Q: What does TM give for Al4CN2O [I-42m] (at 12 GPa)?
A: The volume is 10 Å³ per atom.

Q: What does r2SCAN meta-GGA give for YRh6In5 [Cmmm]?
A: The (ρλ)_max (worst transport axis) is 28.0 ×10⁻¹⁶ Ω m².

Task: estimate the Boltzmann equation in the hybrid HSE06 result for Ba6HgMn4O15 [R32] (temperature: 300) (remark: without scattering by spins).
Answer: average lattice thermal conductivity at 300 K (HSE06) 1.32 W/m·K, phonon thermal conductivity κ_ph in the direction where it is lowest, from the Boltzmann equation with HSE06 at 300 K 1.07 W/m·K and ratio of maximum to minimum directional lattice thermal conductivity at 300 K from the Boltzmann transport equation with HSE06 1.67

Q: What does PET-MAD-S 1.6+D3(BJ) (machine-learned potential) give for a two-dimensional (2D) nanosheet of BiSF [P3m1] (1 layer)?
A: The energy of cleavage is 0.4 J m-2.

Task: estimate the r2SCAN meta-GGA result for ScAl2Sn [I4/mmm].
Answer: incompressibility 84 GPa

Q: What does r2SCAN+rVV10 give for La4Bi2O [I4/mmm]?
A: The N(E_F) including spin-orbit coupling is 0.65 per eV per atom.

Q: What does r2SCAN+U give for FrTiVF6 [Imma]?
A: The electric field gradient (EFG) V_zz at vanadium nuclei is -2.28 ×10²¹ V/m², the V-site field-gradient asymmetry parameter is 0.30, the absolute value of the nuclear quadrupole coupling constant of vanadium is 2.86 MHz and the highest nuclear quadrupole resonance frequency of vanadium is 0.607 MHz.

Q: What does r2SCAN meta-GGA give for a-Co–Fe–Zr–Si (49 at.% Co, 24 at.% Fe, 15 at.% Zr and 12 at.% Si) (remark: a learned potential made the glass)?
A: The phonon heat capacity C_v(100 K) in the harmonic approximation is 0.230 J g⁻¹ K⁻¹, the phonon heat capacity C_v(150 K) in the harmonic approximation is 0.309 J g⁻¹ K⁻¹, the phonon heat capacity C_v(200 K) in the harmonic approximation is 0.350 J g⁻¹ K⁻¹, the phonon heat capacity C_v(250 K) in the harmonic approximation is 0.372 J g⁻¹ K⁻¹, the phonon heat capacity C_v(300 K) in the harmonic approximation is 0.386 J g⁻¹ K⁻¹ and the phonon heat capacity C_v(400 K) in the harmonic approximation is 0.400 J g⁻¹ K⁻¹.

Q: What does r2SCAN meta-GGA give for Ba3SrPd [Pm-3m]?
A: The electric field gradient (EFG) V_zz at barium nuclei is -8.03 ×10²¹ V/m², the Ba-site field-gradient asymmetry parameter is 0.00, the absolute value of the nuclear quadrupole coupling constant of barium is 45.8 MHz, the highest nuclear quadrupole resonance frequency of barium is 22.9 MHz, the electric field gradient (EFG) V_zz at strontium nuclei is 0.00 ×10²¹ V/m² and the electric field gradient (EFG) V_zz at palladium nuclei is 0.00 ×10²¹ V/m².

Task: estimate the r2SCAN meta-GGA result for HfPd5Pt6 [P2/m].
Answer: stiffness coefficient c44 53.3 GPa, stiffness coefficient c55 71.8 GPa, stiffness coefficient c66 73.0 GPa, stiffness coefficient c15 21.6 GPa, stiffness coefficient c25 -25.3 GPa and stiffness coefficient c35 13.7 GPa

Task: estimate the r2SCAN meta-GGA result for Sr4GeN4 [C2/c].
Answer: frequency of the most intense IR-active phonon 403 1/cm, highest infrared intensity among the vibrational modes 1410 km/mol, total infrared absorption intensity 8570 km/mol and max. polar LO freq. 655 1/cm

Q: What does DFT-LDA give for Li2Pd3B [P4332]?
A: The volume is 12 Å³ per atom.
Measurements on it find a volume of 12.83 Å³/atom (diffraction).

Task: estimate the HSE06 + SOC result for mobile holes (h⁺) in MgSn(SO4)2 [C2/m].
Answer: thermoelectric power at 300 K and a carrier density of 1e+18 cm⁻³ 662 μV/K, thermoelectric power at 300 K and a carrier density of 1e+19 cm⁻³ 464 μV/K, thermoelectric power at 300 K and a carrier density of 1e+20 cm⁻³ 269 μV/K and thermoelectric power at 300 K and a carrier density of 1e+21 cm⁻³ 97 μV/K

Q: What does r2SCAN+rVV10 give for AgZnGaTe3 [I-42d]?
A: The density is 5.89 g/cc, the ΔE vs. competing phases is 10 meV per atom and the atomization energy per atom is 2.94 eV/atom.

Task: estimate the r2SCAN meta-GGA result for chromium monophosphide [P-6m2].
Answer: density 5.70 g/cc, ΔE vs. competing phases 180 meV per atom, atomization energy per atom 3.83 eV/atom and total density of states (TDOS) at E_F 0.47 per eV per atom
Experimentally, CrP (Pnma) has a density of 5.49 g/cm³ (theoretical density).

Q: What does r2SCAN+rVV10 give for Dy4BIBr4 [C2/m]?
A: The volume is 28 Å³ per atom.